Simulation summary

Compound; Space group; observed; Theory; Remark; Result
C3 Ga1 V4; P63/mmc, #194; -; r²SCAN; metallic, and in good metals electrons carry most of the heat; "electronic heat conductivity λ_e at room temperature by the Wiedemann–Franz–Lorenz law 22 W/m-K; K/G 1.36; v_l 8.69 km/s; shear-wave speed c_s 5.30 km/s; average sound speed v_avg 5.85 km/s; Debye temperature 800 K; κ_ph,min 2.3 W/m-K"
C1 Hf1 S1 Zr1; P63mc, #186; -; r²SCAN; metallic, and in good metals electrons carry most of the heat; "electronic heat conductivity λ_e at room temperature by the Wiedemann–Franz–Lorenz law 49 W/m-K; K/G 1.41; v_l 6.35 km/s; shear-wave speed c_s 3.84 km/s; average sound speed v_avg 4.24 km/s; Debye temperature 510 K; κ_ph,min 1.3 W/m-K"
delta′-niobium mononitride; P63/mmc, #194; "NbN (hexagonal epsilon-NbN, P63/mmc): longitudinal speed of sound = 8.77 km/s (ceramic, 300 K, ultrasonic interferometry), transverse speed of sound = 4.91 km/s (ceramic, 300 K, ultrasonic interferometry); NbN (phase not stated): Debye temperature = 309 K"; r²SCAN; metallic, and in good metals electrons carry most of the heat; "electronic heat conductivity λ_e at room temperature by the Wiedemann–Franz–Lorenz law 41 W/m-K; K/G 1.57; v_l 8.61 km/s; shear-wave speed c_s 5.06 km/s; average sound speed v_avg 5.61 km/s; Debye temperature 758 K; κ_ph,min 2.2 W/m-K"
Ir1 Mg1 Rh1 Zr1; F-43m, #216; -; r²SCAN; metallic, and in good metals electrons carry most of the heat; "electronic heat conductivity λ_e at room temperature by the Wiedemann–Franz–Lorenz law 78 W/m-K; K/G 2.17; v_l 5.23 km/s; shear-wave speed c_s 2.80 km/s; average sound speed v_avg 3.12 km/s; Debye temperature 367 K; κ_ph,min 0.94 W/m-K"
Ga1 Sm3; Pm-3m, #221; -; r²SCAN; metallic, and in good metals electrons carry most of the heat; "electronic heat conductivity λ_e at room temperature by the Wiedemann–Franz–Lorenz law 7.1 W/m-K; K/G 1.77; v_l 3.30 km/s; shear-wave speed c_s 1.87 km/s; average sound speed v_avg 2.08 km/s; Debye temperature 206 K; κ_ph,min 0.43 W/m-K"
Bi1 Sc3 Te2; Immm, #71; -; r²SCAN+rVV10; metallic, and in good metals electrons carry most of the heat; "Wiedemann–Franz estimate of the electron thermal conductivity in r2SCAN at room temperature 18 W/m-K; K/G 1.87; v_l 4.25 km/s; shear-wave speed c_s 2.38 km/s; average sound speed v_avg 2.64 km/s; Debye temperature 267 K; κ_ph,min 0.58 W/m-K"
Ta3 W5; P4/mmm, #123; -; r²SCAN; metallic, and in good metals electrons carry most of the heat; "electronic heat conductivity λ_e at room temperature by the Wiedemann–Franz–Lorenz law 150 W/m-K; K/G 2.41; v_l 4.81 km/s; shear-wave speed c_s 2.49 km/s; average sound speed v_avg 2.79 km/s; Debye temperature 325 K; κ_ph,min 0.84 W/m-K"
ScHfB4; P6/mmm; -; r²SCAN; metallic, and in good metals electrons carry most of the heat; "electronic heat conductivity λ_e at room temperature by the Wiedemann–Franz–Lorenz law 98 W/m-K; K/G 0.97; v_l 8.48 km/s; shear-wave speed c_s 5.59 km/s; average sound speed v_avg 6.12 km/s; Debye temperature 847 K; κ_ph,min 2.4 W/m-K"
In5 Pd2 Sr1; Immm, #71; -; r²SCAN; metallic, and in good metals electrons carry most of the heat; "electronic heat conductivity λ_e at room temperature by the Wiedemann–Franz–Lorenz law 48 W/m-K; K/G 2.25; v_l 3.69 km/s; shear-wave speed c_s 1.95 km/s; average sound speed v_avg 2.18 km/s; Debye temperature 226 K; κ_ph,min 0.51 W/m-K"
Au4 Hf1; I4/m, #87; -; r²SCAN; metallic, and in good metals electrons carry most of the heat; "electronic heat conductivity λ_e at room temperature by the Wiedemann–Franz–Lorenz law 43 W/m-K; K/G 4.27; v_l 3.44 km/s; shear-wave speed c_s 1.45 km/s; average sound speed v_avg 1.64 km/s; Debye temperature 187 K; κ_ph,min 0.52 W/m-K"
N2 Nb3; R-3c, #167; -; Boltzmann equation in r²SCAN; "without scattering by electrons; metallic, and in good metals electrons carry most of the heat; the lattice part leaves out scattering by electrons, so may be too high"; "Wiedemann–Franz estimate of the electron thermal conductivity in r2SCAN at room temperature 16.00 W/m-K; max-to-min anisotropy ratio of the phonon thermal conductivity at room temperature from r²SCAN BTE calculations 1.01; lattice thermal conductivity along the least conductive direction at room temperature (BTE, r2SCAN) 57.36 W/m-K; r2SCAN BTE lattice thermal conductivity at room temperature, averaged over x, y and z 57.69 W/m-K"
N6 Ti1 Zr5; C2/m, #12; -; r²SCAN; metallic, and in good metals electrons carry most of the heat; "electronic heat conductivity λ_e at room temperature by the Wiedemann–Franz–Lorenz law 37 W/m-K; K/G 1.68; v_l 8.22 km/s; shear-wave speed c_s 4.73 km/s; average sound speed v_avg 5.25 km/s; Debye temperature 689 K; κ_ph,min 1.9 W/m-K"
Hf1 Mg1 Sc2; P4/mmm, #123; -; r²SCAN; metallic, and in good metals electrons carry most of the heat; "electronic heat conductivity λ_e at room temperature by the Wiedemann–Franz–Lorenz law 13 W/m-K; K/G 1.68; v_l 4.66 km/s; shear-wave speed c_s 2.68 km/s; average sound speed v_avg 2.98 km/s; Debye temperature 310 K; κ_ph,min 0.68 W/m-K"
RuIr7; Fm-3m; -; r²SCAN; metallic, and in good metals electrons carry most of the heat; "electronic heat conductivity λ_e at room temperature by the Wiedemann–Franz–Lorenz law 130 W/m-K; K/G 1.53; v_l 5.73 km/s; shear-wave speed c_s 3.38 km/s; average sound speed v_avg 3.75 km/s; Debye temperature 462 K; κ_ph,min 1.2 W/m-K"
B2 Ti3; P4/mbm, #127; -; r²SCAN; metallic, and in good metals electrons carry most of the heat; "electronic heat conductivity λ_e at room temperature by the Wiedemann–Franz–Lorenz law 15 W/m-K; K/G 1.30; v_l 8.82 km/s; shear-wave speed c_s 5.43 km/s; average sound speed v_avg 5.99 km/s; Debye temperature 783 K; κ_ph,min 2.1 W/m-K"
HfGeS; P4/nmm; -; r²SCAN; metallic, and in good metals electrons carry most of the heat; "electronic heat conductivity λ_e at room temperature by the Wiedemann–Franz–Lorenz law 34 W/m-K; K/G 1.49; v_l 5.29 km/s; shear-wave speed c_s 3.15 km/s; average sound speed v_avg 3.49 km/s; Debye temperature 401 K; κ_ph,min 0.96 W/m-K"
As1 In1 Pd5; P4/mmm, #123; -; r²SCAN; metallic, and in good metals electrons carry most of the heat; "electronic heat conductivity λ_e at room temperature by the Wiedemann–Franz–Lorenz law 57 W/m-K; K/G 2.71; v_l 4.75 km/s; shear-wave speed c_s 2.36 km/s; average sound speed v_avg 2.65 km/s; Debye temperature 312 K; κ_ph,min 0.83 W/m-K"
Fe1 Ni5; Cmmm, #65; -; r²SCAN; metallic, and in good metals electrons carry most of the heat; "electronic thermal conductivity at room temperature from the Wiedemann–Franz law (PBEsol) 370 W/m-K; K/G 2.02; v_l 6.26 km/s; shear-wave speed c_s 3.42 km/s; average sound speed v_avg 3.81 km/s; Debye temperature 514 K; κ_ph,min 1.5 W/m-K"
Au1 Ca1 Sn1 Zn2; I4mm, #107; -; r²SCAN; metallic, and in good metals electrons carry most of the heat; "electronic heat conductivity λ_e at room temperature by the Wiedemann–Franz–Lorenz law 37 W/m-K; K/G 4.37; v_l 3.42 km/s; shear-wave speed c_s 1.43 km/s; average sound speed v_avg 1.62 km/s; Debye temperature 174 K; κ_ph,min 0.45 W/m-K"
Ni2 P2 Sr1; I4/mmm, #139; Ni2 P2 Sr1 (Immm): Debye temperature = 348 K (calorimetric, specific heat); r²SCAN; metallic, and in good metals electrons carry most of the heat; "electronic heat conductivity λ_e at room temperature by the Wiedemann–Franz–Lorenz law 24 W/m-K; K/G 1.88; v_l 5.13 km/s; shear-wave speed c_s 2.86 km/s; average sound speed v_avg 3.18 km/s; Debye temperature 370 K; κ_ph,min 0.92 W/m-K"
Au1 Cu1 Si2 Sr1; I-4m2, #119; -; r²SCAN; metallic, and in good metals electrons carry most of the heat; "electronic heat conductivity λ_e at room temperature by the Wiedemann–Franz–Lorenz law 54 W/m-K; K/G 1.77; v_l 4.80 km/s; shear-wave speed c_s 2.72 km/s; average sound speed v_avg 3.03 km/s; Debye temperature 340 K; κ_ph,min 0.81 W/m-K"
Ca1 In1 Pd1; Pnma, #62; -; r²SCAN; metallic, and in good metals electrons carry most of the heat; "electronic heat conductivity λ_e at room temperature by the Wiedemann–Franz–Lorenz law 40 W/m-K; K/G 2.79; v_l 3.97 km/s; shear-wave speed c_s 1.95 km/s; average sound speed v_avg 2.19 km/s; Debye temperature 231 K; κ_ph,min 0.55 W/m-K"
Sc1 W4 Zr1; F-43m, #216; -; r²SCAN; metallic, and in good metals electrons carry most of the heat; "electronic heat conductivity λ_e at room temperature by the Wiedemann–Franz–Lorenz law 37 W/m-K; K/G 2.55; v_l 4.91 km/s; shear-wave speed c_s 2.49 km/s; average sound speed v_avg 2.79 km/s; Debye temperature 315 K; κ_ph,min 0.79 W/m-K"
Cu3Si (tricopper silicide); P63/mmc, #194; -; r²SCAN; metallic, and in good metals electrons carry most of the heat; "electronic heat conductivity λ_e at room temperature by the Wiedemann–Franz–Lorenz law 120 W/m-K; K/G 2.65; v_l 5.64 km/s; shear-wave speed c_s 2.82 km/s; average sound speed v_avg 3.17 km/s; Debye temperature 416 K; κ_ph,min 1.2 W/m-K"